Computed values

Boltzmann equation in PET-MAD, on a structure that the potential relaxed and DFT didn't run on Cs₂Cu₂S₄Sn (C2), temperature: 300 finished: direction-averaged lattice thermal conductivity at 300 K from the phonon BTE with a machine-learning interatomic potential = 0.41 W/m·K, lattice thermal conductivity (LTC) along the highest-LTC direction, MLFF-based BTE, 300 K = 0.63 W/m·K, LTC in the most thermally resistive direction at 300 K from the phonon Boltzmann equation with MLIP force constants = 0.25 W/m·K, max/min LTC anisotropy at 300 K (MLIP-BTE) = 2.49, isotropic average of κl at 300 K in the absence of isotopic disorder (MLFF-based Boltzmann transport calculation) = 0.42 W/m·K, average phonon linewidth-to-frequency ratio at 300 K from the Boltzmann transport equation with a machine-learned interatomic potential = 6.2 %
Boltzmann equation in PET-MAD, on a structure that the potential relaxed and DFT didn't run on Cu₄Se₄Ti (P4̄3m), temperature: 300 finished: direction-averaged lattice thermal conductivity at 300 K from the phonon BTE with a machine-learning interatomic potential = 3.13 W/m·K, lattice thermal conductivity (LTC) along the highest-LTC direction, MLFF-based BTE, 300 K = 3.13 W/m·K, LTC in the most thermally resistive direction at 300 K from the phonon Boltzmann equation with MLIP force constants = 3.13 W/m·K, max/min LTC anisotropy at 300 K (MLIP-BTE) = 1.00, isotropic average of κl at 300 K in the absence of isotopic disorder (MLFF-based Boltzmann transport calculation) = 3.14 W/m·K, average phonon linewidth-to-frequency ratio at 300 K from the Boltzmann transport equation with a machine-learned interatomic potential = 4.3 %
Boltzmann equation in PET-MAD, on a structure that the potential relaxed and DFT didn't run on MgNb2O4 (Pm), temperature: 300, grain: 20 finished: direction-averaged lattice thermal conductivity at 300 K from the phonon BTE with a machine-learning interatomic potential = 26.77 W/m·K, lattice thermal conductivity (LTC) along the highest-LTC direction, MLFF-based BTE, 300 K = 40.37 W/m·K, LTC in the most thermally resistive direction at 300 K from the phonon Boltzmann equation with MLIP force constants = 8.83 W/m·K, max/min LTC anisotropy at 300 K (MLIP-BTE) = 4.57, isotropic average of κl at 300 K in the absence of isotopic disorder (MLFF-based Boltzmann transport calculation) = 27.11 W/m·K, average phonon linewidth-to-frequency ratio at 300 K from the Boltzmann transport equation with a machine-learned interatomic potential = 0.7 %
Boltzmann equation in PET-MAD, on a structure that the potential relaxed and DFT didn't run on AlB₂O₆Rh (R3̄), temperature: 300 finished: direction-averaged lattice thermal conductivity at 300 K from the phonon BTE with a machine-learning interatomic potential = 40.05 W/m·K, lattice thermal conductivity (LTC) along the highest-LTC direction, MLFF-based BTE, 300 K = 44.17 W/m·K, LTC in the most thermally resistive direction at 300 K from the phonon Boltzmann equation with MLIP force constants = 31.81 W/m·K, max/min LTC anisotropy at 300 K (MLIP-BTE) = 1.39, isotropic average of κl at 300 K in the absence of isotopic disorder (MLFF-based Boltzmann transport calculation) = 40.35 W/m·K, average phonon linewidth-to-frequency ratio at 300 K from the Boltzmann transport equation with a machine-learned interatomic potential = 0.6 %
Boltzmann equation in PET-OMat, on a structure that the potential relaxed and DFT didn't run on Ho2Si2O7 (P21/c), temperature: 300 finished: direction-averaged lattice thermal conductivity at 300 K from the phonon BTE with a machine-learning interatomic potential = 2.61 W/m·K, lattice thermal conductivity (LTC) along the highest-LTC direction, MLFF-based BTE, 300 K = 3.25 W/m·K, LTC in the most thermally resistive direction at 300 K from the phonon Boltzmann equation with MLIP force constants = 2.08 W/m·K, max/min LTC anisotropy at 300 K (MLIP-BTE) = 1.56, isotropic average of κl at 300 K in the absence of isotopic disorder (MLFF-based Boltzmann transport calculation) = 2.62 W/m·K, average phonon linewidth-to-frequency ratio at 300 K from the Boltzmann transport equation with a machine-learned interatomic potential = 2.0 %
Boltzmann equation in PET-MAD (on a structure that the potential relaxed and DFT didn't) run on BrClZr (P6̄m2), temperature: 300 finished: direction-averaged lattice thermal conductivity at 300 K from the phonon BTE with a machine-learning interatomic potential = 16.30 W/m·K, lattice thermal conductivity (LTC) along the highest-LTC direction, MLFF-based BTE, 300 K = 24.20 W/m·K, LTC in the most thermally resistive direction at 300 K from the phonon Boltzmann equation with MLIP force constants = 0.30 W/m·K, max/min LTC anisotropy at 300 K (MLIP-BTE) = 70.26, isotropic average of κl at 300 K in the absence of isotopic disorder (MLFF-based Boltzmann transport calculation) = 17.20 W/m·K, average phonon linewidth-to-frequency ratio at 300 K from the Boltzmann transport equation with a machine-learned interatomic potential = 0.7 %
Boltzmann equation in PET-MAD, on a structure that the potential relaxed and DFT didn't run on B₂BaS₄ (P4/nbm), temperature: 300 finished: direction-averaged lattice thermal conductivity at 300 K from the phonon BTE with a machine-learning interatomic potential = 8.03 W/m·K, lattice thermal conductivity (LTC) along the highest-LTC direction, MLFF-based BTE, 300 K = 19.05 W/m·K, LTC in the most thermally resistive direction at 300 K from the phonon Boltzmann equation with MLIP force constants = 2.52 W/m·K, max/min LTC anisotropy at 300 K (MLIP-BTE) = 7.57, isotropic average of κl at 300 K in the absence of isotopic disorder (MLFF-based Boltzmann transport calculation) = 8.53 W/m·K, average phonon linewidth-to-frequency ratio at 300 K from the Boltzmann transport equation with a machine-learned interatomic potential = 1.7 %
Boltzmann equation in PET-MAD, on a structure that the potential relaxed and DFT didn't run on BaPtCl₆ (barium hexachloroplatinate(IV)) (R3̄), temperature: 300 finished: direction-averaged lattice thermal conductivity at 300 K from the phonon BTE with a machine-learning interatomic potential = 0.71 W/m·K, lattice thermal conductivity (LTC) along the highest-LTC direction, MLFF-based BTE, 300 K = 1.16 W/m·K, LTC in the most thermally resistive direction at 300 K from the phonon Boltzmann equation with MLIP force constants = 0.49 W/m·K, max/min LTC anisotropy at 300 K (MLIP-BTE) = 2.36, isotropic average of κl at 300 K in the absence of isotopic disorder (MLFF-based Boltzmann transport calculation) = 0.76 W/m·K, average phonon linewidth-to-frequency ratio at 300 K from the Boltzmann transport equation with a machine-learned interatomic potential = 4.4 %
Boltzmann equation in PET-MAD, on a structure that the potential relaxed and DFT didn't run on Cs₂O₂SnTe (Cmc2₁), temperature: 300 finished: direction-averaged lattice thermal conductivity at 300 K from the phonon BTE with a machine-learning interatomic potential = 0.62 W/m·K, lattice thermal conductivity (LTC) along the highest-LTC direction, MLFF-based BTE, 300 K = 0.70 W/m·K, LTC in the most thermally resistive direction at 300 K from the phonon Boltzmann equation with MLIP force constants = 0.57 W/m·K, max/min LTC anisotropy at 300 K (MLIP-BTE) = 1.23, isotropic average of κl at 300 K in the absence of isotopic disorder (MLFF-based Boltzmann transport calculation) = 0.62 W/m·K, average phonon linewidth-to-frequency ratio at 300 K from the Boltzmann transport equation with a machine-learned interatomic potential = 5.5 %
Boltzmann equation in PET-MAD, on a structure that the potential relaxed and DFT didn't run on AlMgO₄Sc (R3m), temperature: 300 finished: direction-averaged lattice thermal conductivity at 300 K from the phonon BTE with a machine-learning interatomic potential = 18.81 W/m·K, lattice thermal conductivity (LTC) along the highest-LTC direction, MLFF-based BTE, 300 K = 20.42 W/m·K, LTC in the most thermally resistive direction at 300 K from the phonon Boltzmann equation with MLIP force constants = 15.59 W/m·K, max/min LTC anisotropy at 300 K (MLIP-BTE) = 1.31, isotropic average of κl at 300 K in the absence of isotopic disorder (MLFF-based Boltzmann transport calculation) = 18.93 W/m·K, average phonon linewidth-to-frequency ratio at 300 K from the Boltzmann transport equation with a machine-learned interatomic potential = 1.7 % [experimental value: AlMgO4Sc (R-3m): thermal conductivity 6.2 W/(m K) (295 K, dc heated bar)]
Boltzmann equation in PET-MAD, on a structure that the potential relaxed and DFT didn't run on AcLaO₃ (P3̄m1), temperature: 300 finished: direction-averaged lattice thermal conductivity at 300 K from the phonon BTE with a machine-learning interatomic potential = 2.99 W/m·K, lattice thermal conductivity (LTC) along the highest-LTC direction, MLFF-based BTE, 300 K = 3.27 W/m·K, LTC in the most thermally resistive direction at 300 K from the phonon Boltzmann equation with MLIP force constants = 2.44 W/m·K, max/min LTC anisotropy at 300 K (MLIP-BTE) = 1.34, isotropic average of κl at 300 K in the absence of isotopic disorder (MLFF-based Boltzmann transport calculation) = 3.00 W/m·K, average phonon linewidth-to-frequency ratio at 300 K from the Boltzmann transport equation with a machine-learned interatomic potential = 3.4 %
Boltzmann equation in PET-OMat, on a structure that the potential relaxed and DFT didn't run on Ho4Si3S12 (R3c), temperature: 300 finished: direction-averaged lattice thermal conductivity at 300 K from the phonon BTE with a machine-learning interatomic potential = 0.49 W/m·K, lattice thermal conductivity (LTC) along the highest-LTC direction, MLFF-based BTE, 300 K = 0.71 W/m·K, LTC in the most thermally resistive direction at 300 K from the phonon Boltzmann equation with MLIP force constants = 0.38 W/m·K, max/min LTC anisotropy at 300 K (MLIP-BTE) = 1.87, isotropic average of κl at 300 K in the absence of isotopic disorder (MLFF-based Boltzmann transport calculation) = 0.49 W/m·K, average phonon linewidth-to-frequency ratio at 300 K from the Boltzmann transport equation with a machine-learned interatomic potential = 3.5 %
Boltzmann equation in PET-MAD, on a structure that the potential relaxed and DFT didn't run on Ca₅I₁₂Na₂ (C2/m), temperature: 300 finished: direction-averaged lattice thermal conductivity at 300 K from the phonon BTE with a machine-learning interatomic potential = 0.36 W/m·K, lattice thermal conductivity (LTC) along the highest-LTC direction, MLFF-based BTE, 300 K = 0.52 W/m·K, LTC in the most thermally resistive direction at 300 K from the phonon Boltzmann equation with MLIP force constants = 0.16 W/m·K, max/min LTC anisotropy at 300 K (MLIP-BTE) = 3.26, isotropic average of κl at 300 K in the absence of isotopic disorder (MLFF-based Boltzmann transport calculation) = 0.36 W/m·K, average phonon linewidth-to-frequency ratio at 300 K from the Boltzmann transport equation with a machine-learned interatomic potential = 6.3 %
Boltzmann equation in PET-MAD (on a structure that the potential relaxed and DFT didn't) run on AsBiGa₄Te₄ (P3m1), temperature: 300 finished: direction-averaged lattice thermal conductivity at 300 K from the phonon BTE with a machine-learning interatomic potential = 13.50 W/m·K, lattice thermal conductivity (LTC) along the highest-LTC direction, MLFF-based BTE, 300 K = 20.00 W/m·K, LTC in the most thermally resistive direction at 300 K from the phonon Boltzmann equation with MLIP force constants = 0.40 W/m·K, max/min LTC anisotropy at 300 K (MLIP-BTE) = 54.67, isotropic average of κl at 300 K in the absence of isotopic disorder (MLFF-based Boltzmann transport calculation) = 14.10 W/m·K, average phonon linewidth-to-frequency ratio at 300 K from the Boltzmann transport equation with a machine-learned interatomic potential = 0.6 %
Boltzmann equation in PET-OMat, on a structure that the potential relaxed and DFT didn't run on Sm2CuAsSe2 (R3m), temperature: 300 finished: direction-averaged lattice thermal conductivity at 300 K from the phonon BTE with a machine-learning interatomic potential = 2.68 W/m·K, lattice thermal conductivity (LTC) along the highest-LTC direction, MLFF-based BTE, 300 K = 3.12 W/m·K, LTC in the most thermally resistive direction at 300 K from the phonon Boltzmann equation with MLIP force constants = 1.80 W/m·K, max/min LTC anisotropy at 300 K (MLIP-BTE) = 1.73, isotropic average of κl at 300 K in the absence of isotopic disorder (MLFF-based Boltzmann transport calculation) = 2.70 W/m·K, average phonon linewidth-to-frequency ratio at 300 K from the Boltzmann transport equation with a machine-learned interatomic potential = 3.4 %
Boltzmann equation in PET-MAD, on a structure that the potential relaxed and DFT didn't run on AlRhO3 (R-3), temperature: 300, grain: 20 finished: direction-averaged lattice thermal conductivity at 300 K from the phonon BTE with a machine-learning interatomic potential = 27.05 W/m·K, lattice thermal conductivity (LTC) along the highest-LTC direction, MLFF-based BTE, 300 K = 27.52 W/m·K, LTC in the most thermally resistive direction at 300 K from the phonon Boltzmann equation with MLIP force constants = 26.11 W/m·K, max/min LTC anisotropy at 300 K (MLIP-BTE) = 1.05, isotropic average of κl at 300 K in the absence of isotopic disorder (MLFF-based Boltzmann transport calculation) = 27.06 W/m·K, average phonon linewidth-to-frequency ratio at 300 K from the Boltzmann transport equation with a machine-learned interatomic potential = 0.8 %
Boltzmann equation in PET-MAD, on a structure that the potential relaxed and DFT didn't run on B₈Ba₃S₁₆Sr (P422), temperature: 300 finished: direction-averaged lattice thermal conductivity at 300 K from the phonon BTE with a machine-learning interatomic potential = 6.79 W/m·K, lattice thermal conductivity (LTC) along the highest-LTC direction, MLFF-based BTE, 300 K = 16.68 W/m·K, LTC in the most thermally resistive direction at 300 K from the phonon Boltzmann equation with MLIP force constants = 1.85 W/m·K, max/min LTC anisotropy at 300 K (MLIP-BTE) = 9.02, isotropic average of κl at 300 K in the absence of isotopic disorder (MLFF-based Boltzmann transport calculation) = 7.08 W/m·K, average phonon linewidth-to-frequency ratio at 300 K from the Boltzmann transport equation with a machine-learned interatomic potential = 1.6 %
Boltzmann equation in PET-MAD, on a structure that the potential relaxed and DFT didn't run on As₂BeCa₂ (Ibam), temperature: 300 finished: direction-averaged lattice thermal conductivity at 300 K from the phonon BTE with a machine-learning interatomic potential = 4.13 W/m·K, lattice thermal conductivity (LTC) along the highest-LTC direction, MLFF-based BTE, 300 K = 4.46 W/m·K, LTC in the most thermally resistive direction at 300 K from the phonon Boltzmann equation with MLIP force constants = 3.53 W/m·K, max/min LTC anisotropy at 300 K (MLIP-BTE) = 1.27, isotropic average of κl at 300 K in the absence of isotopic disorder (MLFF-based Boltzmann transport calculation) = 4.17 W/m·K, average phonon linewidth-to-frequency ratio at 300 K from the Boltzmann transport equation with a machine-learned interatomic potential = 1.0 %
Boltzmann equation in PET-MAD, on a structure that the potential relaxed and DFT didn't run on Na2TlYO4 (P2/c), temperature: 300 finished: direction-averaged lattice thermal conductivity at 300 K from the phonon BTE with a machine-learning interatomic potential = 3.12 W/m·K, lattice thermal conductivity (LTC) along the highest-LTC direction, MLFF-based BTE, 300 K = 3.94 W/m·K, LTC in the most thermally resistive direction at 300 K from the phonon Boltzmann equation with MLIP force constants = 2.63 W/m·K, max/min LTC anisotropy at 300 K (MLIP-BTE) = 1.50, isotropic average of κl at 300 K in the absence of isotopic disorder (MLFF-based Boltzmann transport calculation) = 3.13 W/m·K, average phonon linewidth-to-frequency ratio at 300 K from the Boltzmann transport equation with a machine-learned interatomic potential = 3.4 %
Boltzmann equation in PET-MAD, on a structure that the potential relaxed and DFT didn't run on As₂Mg₂Sr (P3̄m1), temperature: 300, grain: 50 finished: direction-averaged lattice thermal conductivity at 300 K from the phonon BTE with a machine-learning interatomic potential = 7.17 W/m·K, lattice thermal conductivity (LTC) along the highest-LTC direction, MLFF-based BTE, 300 K = 7.46 W/m·K, LTC in the most thermally resistive direction at 300 K from the phonon Boltzmann equation with MLIP force constants = 6.59 W/m·K, max/min LTC anisotropy at 300 K (MLIP-BTE) = 1.13, isotropic average of κl at 300 K in the absence of isotopic disorder (MLFF-based Boltzmann transport calculation) = 7.25 W/m·K, average phonon linewidth-to-frequency ratio at 300 K from the Boltzmann transport equation with a machine-learned interatomic potential = 1.1 %
Boltzmann equation in PET-MAD, on a structure that the potential relaxed and DFT didn't run on AuBeS₃Sc (P3̄m1), temperature: 300 finished: direction-averaged lattice thermal conductivity at 300 K from the phonon BTE with a machine-learning interatomic potential = 11.32 W/m·K, lattice thermal conductivity (LTC) along the highest-LTC direction, MLFF-based BTE, 300 K = 13.53 W/m·K, LTC in the most thermally resistive direction at 300 K from the phonon Boltzmann equation with MLIP force constants = 6.89 W/m·K, max/min LTC anisotropy at 300 K (MLIP-BTE) = 1.96, isotropic average of κl at 300 K in the absence of isotopic disorder (MLFF-based Boltzmann transport calculation) = 11.44 W/m·K, average phonon linewidth-to-frequency ratio at 300 K from the Boltzmann transport equation with a machine-learned interatomic potential = 1.2 %
Boltzmann equation in PET-MAD (on a structure that the potential relaxed and DFT didn't) run on layered LiRhO2 (R-3m), temperature: 300 finished: direction-averaged lattice thermal conductivity at 300 K from the phonon BTE with a machine-learning interatomic potential = 6.00 W/m·K, lattice thermal conductivity (LTC) along the highest-LTC direction, MLFF-based BTE, 300 K = 7.60 W/m·K, LTC in the most thermally resistive direction at 300 K from the phonon Boltzmann equation with MLIP force constants = 2.90 W/m·K, max/min LTC anisotropy at 300 K (MLIP-BTE) = 2.64, isotropic average of κl at 300 K in the absence of isotopic disorder (MLFF-based Boltzmann transport calculation) = 6.10 W/m·K, average phonon linewidth-to-frequency ratio at 300 K from the Boltzmann transport equation with a machine-learned interatomic potential = 6.8 %
Boltzmann equation in PET-MAD, on a structure that the potential relaxed and DFT didn't run on BiCsO₃Sr (P3), temperature: 300 finished: direction-averaged lattice thermal conductivity at 300 K from the phonon BTE with a machine-learning interatomic potential = 1.22 W/m·K, lattice thermal conductivity (LTC) along the highest-LTC direction, MLFF-based BTE, 300 K = 1.55 W/m·K, LTC in the most thermally resistive direction at 300 K from the phonon Boltzmann equation with MLIP force constants = 0.54 W/m·K, max/min LTC anisotropy at 300 K (MLIP-BTE) = 2.86, isotropic average of κl at 300 K in the absence of isotopic disorder (MLFF-based Boltzmann transport calculation) = 1.22 W/m·K, average phonon linewidth-to-frequency ratio at 300 K from the Boltzmann transport equation with a machine-learned interatomic potential = 5.2 %
Boltzmann equation in PET-MAD, on a structure that the potential relaxed and DFT didn't run on KLaSe₂ (R3̄m), temperature: 300 finished: direction-averaged lattice thermal conductivity at 300 K from the phonon BTE with a machine-learning interatomic potential = 3.52 W/m·K, lattice thermal conductivity (LTC) along the highest-LTC direction, MLFF-based BTE, 300 K = 4.53 W/m·K, LTC in the most thermally resistive direction at 300 K from the phonon Boltzmann equation with MLIP force constants = 1.49 W/m·K, max/min LTC anisotropy at 300 K (MLIP-BTE) = 3.03, isotropic average of κl at 300 K in the absence of isotopic disorder (MLFF-based Boltzmann transport calculation) = 3.58 W/m·K, average phonon linewidth-to-frequency ratio at 300 K from the Boltzmann transport equation with a machine-learned interatomic potential = 1.4 %
Boltzmann equation in PET-OMat, on a structure that the potential relaxed and DFT didn't run on BaThO3 (R-3), temperature: 300 finished: direction-averaged lattice thermal conductivity at 300 K from the phonon BTE with a machine-learning interatomic potential = 3.79 W/m·K, lattice thermal conductivity (LTC) along the highest-LTC direction, MLFF-based BTE, 300 K = 4.44 W/m·K, LTC in the most thermally resistive direction at 300 K from the phonon Boltzmann equation with MLIP force constants = 2.50 W/m·K, max/min LTC anisotropy at 300 K (MLIP-BTE) = 1.78, isotropic average of κl at 300 K in the absence of isotopic disorder (MLFF-based Boltzmann transport calculation) = 3.80 W/m·K, average phonon linewidth-to-frequency ratio at 300 K from the Boltzmann transport equation with a machine-learned interatomic potential = 2.9 %
Boltzmann equation in PET-MAD, on a structure that the potential relaxed and DFT didn't run on CuZn2GaS4 (I-42m), temperature: 300 finished: direction-averaged lattice thermal conductivity at 300 K from the phonon BTE with a machine-learning interatomic potential = 11.90 W/m·K, lattice thermal conductivity (LTC) along the highest-LTC direction, MLFF-based BTE, 300 K = 11.93 W/m·K, LTC in the most thermally resistive direction at 300 K from the phonon Boltzmann equation with MLIP force constants = 11.83 W/m·K, max/min LTC anisotropy at 300 K (MLIP-BTE) = 1.01, isotropic average of κl at 300 K in the absence of isotopic disorder (MLFF-based Boltzmann transport calculation) = 12.06 W/m·K, average phonon linewidth-to-frequency ratio at 300 K from the Boltzmann transport equation with a machine-learned interatomic potential = 2.5 %
Boltzmann equation in PET-OMat, on a structure that the potential relaxed and DFT didn't run on Li₂UO₄ (lithium monouranate) (C2/m), temperature: 300 finished: direction-averaged lattice thermal conductivity at 300 K from the phonon BTE with a machine-learning interatomic potential = 10.50 W/m·K, lattice thermal conductivity (LTC) along the highest-LTC direction, MLFF-based BTE, 300 K = 18.95 W/m·K, LTC in the most thermally resistive direction at 300 K from the phonon Boltzmann equation with MLIP force constants = 5.15 W/m·K, max/min LTC anisotropy at 300 K (MLIP-BTE) = 3.68, isotropic average of κl at 300 K in the absence of isotopic disorder (MLFF-based Boltzmann transport calculation) = 10.54 W/m·K, average phonon linewidth-to-frequency ratio at 300 K from the Boltzmann transport equation with a machine-learned interatomic potential = 2.7 %
Boltzmann equation in PET-MAD, on a structure that the potential relaxed and DFT didn't run on Br₆Ca₂Cd (P3̄1m), temperature: 300 finished: direction-averaged lattice thermal conductivity at 300 K from the phonon BTE with a machine-learning interatomic potential = 0.99 W/m·K, lattice thermal conductivity (LTC) along the highest-LTC direction, MLFF-based BTE, 300 K = 1.01 W/m·K, LTC in the most thermally resistive direction at 300 K from the phonon Boltzmann equation with MLIP force constants = 0.98 W/m·K, max/min LTC anisotropy at 300 K (MLIP-BTE) = 1.03, isotropic average of κl at 300 K in the absence of isotopic disorder (MLFF-based Boltzmann transport calculation) = 0.99 W/m·K, average phonon linewidth-to-frequency ratio at 300 K from the Boltzmann transport equation with a machine-learned interatomic potential = 4.3 %
Boltzmann equation in PET-MAD, on a structure that the potential relaxed and DFT didn't run on K2Li2TiTe4 (P42/mcm), temperature: 300 finished: direction-averaged lattice thermal conductivity at 300 K from the phonon BTE with a machine-learning interatomic potential = 0.36 W/m·K, lattice thermal conductivity (LTC) along the highest-LTC direction, MLFF-based BTE, 300 K = 0.39 W/m·K, LTC in the most thermally resistive direction at 300 K from the phonon Boltzmann equation with MLIP force constants = 0.32 W/m·K, max/min LTC anisotropy at 300 K (MLIP-BTE) = 1.23, isotropic average of κl at 300 K in the absence of isotopic disorder (MLFF-based Boltzmann transport calculation) = 0.37 W/m·K, average phonon linewidth-to-frequency ratio at 300 K from the Boltzmann transport equation with a machine-learned interatomic potential = 6.8 %
Boltzmann equation in PET-MAD, on a structure that the potential relaxed and DFT didn't run on MgSc₂Te₄ (Fd3̄m), temperature: 300, grain: 50 finished: direction-averaged lattice thermal conductivity at 300 K from the phonon BTE with a machine-learning interatomic potential = 4.18 W/m·K, lattice thermal conductivity (LTC) along the highest-LTC direction, MLFF-based BTE, 300 K = 4.18 W/m·K, LTC in the most thermally resistive direction at 300 K from the phonon Boltzmann equation with MLIP force constants = 4.18 W/m·K, max/min LTC anisotropy at 300 K (MLIP-BTE) = 1.00, isotropic average of κl at 300 K in the absence of isotopic disorder (MLFF-based Boltzmann transport calculation) = 4.26 W/m·K, average phonon linewidth-to-frequency ratio at 300 K from the Boltzmann transport equation with a machine-learned interatomic potential = 1.2 %
Boltzmann equation in PET-MAD, on a structure that the potential relaxed and DFT didn't run on La₂O₄TeTh (P4/nmm), temperature: 300 finished: direction-averaged lattice thermal conductivity at 300 K from the phonon BTE with a machine-learning interatomic potential = 6.36 W/m·K, lattice thermal conductivity (LTC) along the highest-LTC direction, MLFF-based BTE, 300 K = 8.24 W/m·K, LTC in the most thermally resistive direction at 300 K from the phonon Boltzmann equation with MLIP force constants = 2.59 W/m·K, max/min LTC anisotropy at 300 K (MLIP-BTE) = 3.18, isotropic average of κl at 300 K in the absence of isotopic disorder (MLFF-based Boltzmann transport calculation) = 6.46 W/m·K, average phonon linewidth-to-frequency ratio at 300 K from the Boltzmann transport equation with a machine-learned interatomic potential = 1.9 %
Boltzmann equation in PET-MAD, on a structure that the potential relaxed and DFT didn't run on AgLaTe₂ (P2₁2₁2₁), temperature: 300 finished: direction-averaged lattice thermal conductivity at 300 K from the phonon BTE with a machine-learning interatomic potential = 0.84 W/m·K, lattice thermal conductivity (LTC) along the highest-LTC direction, MLFF-based BTE, 300 K = 0.93 W/m·K, LTC in the most thermally resistive direction at 300 K from the phonon Boltzmann equation with MLIP force constants = 0.77 W/m·K, max/min LTC anisotropy at 300 K (MLIP-BTE) = 1.21, isotropic average of κl at 300 K in the absence of isotopic disorder (MLFF-based Boltzmann transport calculation) = 0.84 W/m·K, average phonon linewidth-to-frequency ratio at 300 K from the Boltzmann transport equation with a machine-learned interatomic potential = 4.3 %